DFT results

Experimentally, CsH (Fm-3m) has a bulk modulus of 8 GPa (powder, high-pressure X-ray diffraction). Within GGA-PBE, rock-salt CsH [Fm-3m] is found to have a bulk modulus B of 9 GPa. Within GLLB-SC, GaAlS3 [Cc] (-1.5% isotropic strain within the (001) plane) (remark: doubtful) is found to have a hole effective mass (harmonic mean over directions) of 1.081 m_e. Re3N [R3m] was studied in r2SCAN meta-GGA, where its D_calc equals 19.42 g cm⁻³, its signed distance to the hull of all other phases (positive above) equals 110 meV atom⁻¹, its cohesion energy equals 6.85 eV/atom and its D(E_F) equals 0.54 per eV per atom. Within r2SCAN+U, CaYCrO4 [Aem2] is found to have a D_calc of 4.84 g cm⁻³ and a signed distance to the hull of all other phases (positive above) of 47 meV atom⁻¹. LuAuTe2 [P3m1] was studied in r2SCAN meta-GGA, where its magnetic moment equals 0.00 μB per atom. Within GGA-PBE, Rb2AgAsSe4 [Fddd] is found to have a calculated minimum direct band gap of 1.04 eV. Within GGA-PBEsol, La2TeI2 [R-3m] is found to have a ρ_ph(300 K) along the most conductive axis of 48.44 μΩ·cm, a resistivity anisotropy ρ_max/ρ_min of 120.61, a resistivity due to phonon scattering at 77 K, calculated with Ziman's formula of 16.04 μΩ·cm, a phonon-limited (1/ρ)(dρ/dT) at T = 300 K of 0.34 % per K, a Drude relaxation time at 300 K of 9.0 fs and a PBEsol plasma energy of 2.74 eV. Pt4S5Se3 [Pm] was studied in GFN1-xTB (tight binding) (remark: doubtful: it relaxed to a cell whose proportions differ from the given one's by over 8%), where its DOS within ~0.4 eV of E_F equals 0.102 states/eV per atom.